Simulation summary

Within r2SCAN, Y7Co2Bi2 [Imm2] is found to have a net moment of 0.00 μB per atom. ScTi2S4 [C2/m, #12] was studied in r2SCAN, where its net moment equals 0.00 μB per atom. TiV2CrTc2 [Cmmm] was studied in r2SCAN (remark: the magnetic order is undecided), where its net moment equals 0.20 μB per atom. Within PBEsol+SOC, Co5Al3 [Im-3m, #229] is found to have a net moment of 0.52 μB per atom. Cu2ScAlO4 [P3] was studied in r2SCAN, where its net moment equals 0.00 μB per atom. Pb2SnO6 [C2/m] was studied in r2SCAN, where its net moment equals 0.00 μB per atom. Within r2SCAN+U, HgMn(SeO4)2 [C2/m, #12] is found to have a net moment of 0.00 μB per atom. Within r2SCAN+rVV10, Np2ZrS6 [C2/m, #12] is found to have a net moment of 0.00 μB per atom. Within r2SCAN, Li4Gd3Si4 [Immm, #71] is found to have a net moment of 0.00 μB per atom. Within r2SCAN, Ti4Au3Al2 [C2/m] is found to have a net moment of 0.00 μB per atom. Sr2LaMn2O7 [I4mm, #107] (AFM, alternating (100) planes) was studied in PBEsol, where its net moment equals 0.00 μB per atom. Sc4HfN4 [R-3m, #166] was studied in r2SCAN, where its net moment equals 0.00 μB per atom. Within r2SCAN, BaCaF5 [Pmmm] is found to have a net moment of 0.14 μB per atom. A (100) slab of CoPtCu2 [I-4m2, #119] (7.4 Å slab) was studied in LDA, where its net moment equals 0.53 μB per atom. Within r2SCAN+U, Rb2NaUI6 [P21/c, #14] is found to have a net moment of 0.30 μB per atom. MnFe8P [P63/mmc, #194] was studied in r2SCAN, where its net moment equals 2.33 μB per atom. SrOs2Be2 [I4/mmm, #139] was studied in SCAN, where its net moment equals 0.00 μB per atom. Within r2SCAN+U+rVV10, Sc2V2O7 [C2/m, #12] is found to have a net moment of 0.18 μB per atom. Within r2SCAN, Co4Pd6Pt4Be [I4/mmm, #139] is found to have a net moment of 0.69 μB per atom. HfSc2Mn3Ge3 [Amm2, #38] was studied in vdW-DF-cx, where its net moment equals 0.80 μB per atom. Within optB88-vdW, UCu2Si2 [P4/nmm, #129] ((100) biaxial strain, ε = +3%) is found to have a net moment of 0.45 μB per atom. In the lab, unstrained UCu2Si2 (I4/mmm) shows a saturation moment per atom of 0.31 μB (single crystal, 4.2 K, magnetisation). Within r2SCAN, MgCoGa [Pmmm, #47] is found to have a net moment of 0.00 μB per atom. Within MN15-L, Tl2MnSnTe4 [I-42m, #121] ((001) biaxial strain, ε = +2%) is found to have a net moment of 0.00 μB per atom. Within r2SCAN, TiV2Fe3 [P4/mmm, #123] is found to have a net moment of 0.34 μB per atom.